Simulation summary

Measurements on unstrained Sr2TiO4 (I4/mmm) find a volume of 13.58 Å³/atom (diffraction).
Q: What does PET-OMat-S (machine-learned potential) give for Ruddlesden-Popper Sr₂TiO₄ (under uniaxial strain of +4.5% in the [110] direction)?
A: The average volume per atom is 14 Å³ per atom.

Q: What does r²SCAN give for K₂Be(SO₄)₂·2H₂O (P2₁/c, monoclinic)?
A: The rigidity modulus is 14.0 GPa, the modulus of elasticity is 36.4 GPa, the lateral contraction ratio ν is 0.30, the mass density is 2.25 g/cm3, the bulk modulus of elasticity is 29.9 GPa and the universal anisotropy index (5G_V/GR + KV/KR − 6) is 0.88.

Task: estimate the PBEsol result for NiCu₂Al (I4/mmm, tetragonal).
Answer: bulk modulus 169 GPa

Task: estimate the HSE06 with spin–orbit coupling result for holes in C12H6N4O2Zn (Pc).
Answer: Seebeck coefficient (1e+18 cm⁻³ doping, 600 K) 654 μV/K, Seebeck coefficient (1e+19 cm⁻³ doping, 600 K) 456 μV/K, Seebeck coefficient (1e+20 cm⁻³ doping, 600 K) 259 μV/K and Seebeck coefficient (1e+21 cm⁻³ doping, 600 K) 79 μV/K

Q: What does RPA@r²SCAN give for AlScIn₂N₄ (Cmmm, orthorhombic)?
A: The enthalpy of formation is -0.7 eV/atom.

Q: What does r²SCAN+rVV10 give for LaAg₃Cl₆ (R3̄, rhombohedral)?
A: The electron density-of-states effective mass is 0.49 m0, the effective density of states in the conduction band at 300 K is 8.7e+18 cm^-3, the energy separation to the next conduction band is 0.18 eV, the hole effective mass mh* is 7.3 m0, the density of states effective mass of holes is 16 m0 and the hole effective density of states (Nv) at 300 K is 1.6e+21 cm^-3.

Task: estimate the PBEsol result for Pt substituting for Co (next to 7 Si and 1 V) in VCo2Si3 (R3m) (1 in 8).
Answer: average DOS within approximately ±0.4 eV of the Fermi level 0.355 states/eV per atom

Task: estimate the PBEsol+DMFT result for ZrRuZnIn (F4̄3m, cubic).
Answer: largest lasting magnetic moment of any d shell in the paramagnetic regime 0.205 Bohr magnetons, largest unscreened (instantaneous) d-shell local moment 1.483 Bohr magnetons and effective mass enhancement 1.117